crystal	space group	system	method	volume [Å³ per atom]	experiment
CaLaSi2H2	Amm2	-	DFT (PBEsol)	17	-
alumotantite (AlTaO$_4$)	-	-	r2SCAN+rVV10	10	volume 10.06 Å³/atom (diffraction)
NaCu2CrCl6	R-3	-	DFT (PBE)	23	-
LiUN2	I41/amd	-	DFT (r2SCAN)	13	volume 13.31 Å³/atom (diffraction)
dolomite (CaMgC$_2$O$_6$)	-	-	PET-MAD-S 1.6 (machine-learned potential)	11	volume 10.71 Å³/atom (diffraction)
2H-SiC	P63mc	+0.8% biaxial strain in the (0001) plane	DFT (PBEsol)	11	unstrained SiC (P63mc): volume 10.34 Å³/atom (diffraction)
Y$_6$NiGaGe	#71	-	DFT (r2SCAN)	26	-
ordered AlP$_{0.5}$Sb$_{0.5}$	#115	-	PBEsol+D3(BJ)	24	-